Computed values

1. GaLa₃O₆ in Cmc2₁: r2SCAN meta-GGA powder d_eff 1.34 pm/V, d_max for E(2ω) ∥ E(ω) 2.16 pm/V, Miller's ratio 0.049 pm/V
2. 3R-MoTe₂, under biaxial strain of +3% in the (0001) plane, other dimensions fixed: B3LYP calculated band gap Eg 1.32 eV; vs expt.: unstrained MoTe2 (phase not stated): band gap = 1.0 eV (approximate)
3. Cs2AgF4 in Cmce: r2SCAN meta-GGA magnetization 0.078 T; vs expt.: saturation moment per atom = 0.1286 μB (saturation magnetization)
4. RuSi in P6₃/mmc: DFT-LDA electronic density of states near the Fermi level (within about 0.2 eV) 0.552 states/eV per atom
5. Np₃PaRb₂O₁₂ in P1: r2SCAN meta-GGA ΔE_hull 53 meV per atom, atomisation energy per atom 6.16 eV/atom, mass density 6.09 g/cm^3, formation energy with SOC -3.143 eV/atom
6. Li(110)/B-ended Ta₂B(001) (CuAl2 structure): r²SCAN+rVV10 interfacial cleavage energy 2.32 J m⁻², min(W_sep, 2γ_metal) 1.10 J m⁻², contact angle θ 0 degrees, vertical distance across the interface 1.65 Å
7. Sn₃Pd₅La₂ in Ibam: r2SCAN meta-GGA density of states at the Fermi energy 0.68 per eV per atom
8. CaBr₂·6H₂O in P321: r²SCAN+rVV10 Bader partial charge averaged over Ca sites 1.70 e, Bader partial charge averaged over O sites -1.25 e, Bader partial charge averaged over H sites 0.60 e, Bader partial charge averaged over Br sites -0.72 e
9. ZB GaAs, complex of a Si atom occupying an As lattice site and a vacancy on the Ga sublattice: HSE06 hybrid DFT (remark: Si_As–v_Ga can rearrange into a lower defect; v_Ga can rearrange into a lower defect) binding energy Eb for (Si_As–V_Ga)²⁻ from Si_As⁻ + V_Ga⁻ (energy released on pairing) 0.36 eV, binding energy Eb for (Si_As–V_Ga)³⁻ from Si_As⁻ + V_Ga²⁻ (energy released on pairing) -0.31 eV
10. Cr₂Ba₃O₈ in C2: r²SCAN+U Bader partial charge averaged over Ba sites 1.64 e, Bader partial charge averaged over Cr sites 2.07 e, Bader partial charge averaged over O sites -1.13 e
11. InPtCoMg in P4/mmm, m/n superlattice, m = 2, n = 2: r2SCAN meta-GGA electronic density of states near the Fermi level (within about 0.4 eV) 0.568 states/eV per atom
12. Rb3SmBi2Te6 in C2/m: r²SCAN+rVV10 shifted to the HSE06 gap long-wavelength refractive index 2.97, ε∞ 8.83, index of refraction at 589 nm 3.68, Δn (long-wavelength limit) 0.333, Δn at 589 nm 0.785, energy at which direct absorption first reaches 1 per micrometre 2.47 eV
13. PbHgSr in P6₃mc: r2SCAN meta-GGA free-carrier plasma energy without interband screening 1.88 eV, smallest principal value of unscreened ħω_p 1.64 eV, first (lowest) plasmon energy 9.68 eV, solar energy absorption of an opaque layer 42 %, VLT (10 nm film) 14 %, spectral width of the indefinite-permittivity range 0.00 eV
14. cubic SrF₂(110)/orthorhombic ZnCl₂(010) junction: r²SCAN+rVV10 work of separation (WoS) 0.640 J m⁻², minimum interfacial distance 1.96 Å, interfacial dipole energy -2.90 eV
15. ZnIrNb in P6̄2m: r2SCAN meta-GGA mass density 12.74 g/cm^3, energy above the convex hull of competing phases -6 meV per atom, atomisation energy per atom 5.48 eV/atom, density of states at the Fermi level 0.75 per eV per atom
16. PdNiPt₈La₂ in P6/mmm, (101̄0)-plane biaxial strain: +2%: HSEsol calculated band gap Eg 0.00 eV